For boron, the atomic electron affinity is 27 kJ/mol. The atomic electron affinity of radon is not positive, as its atom forms no stable anion.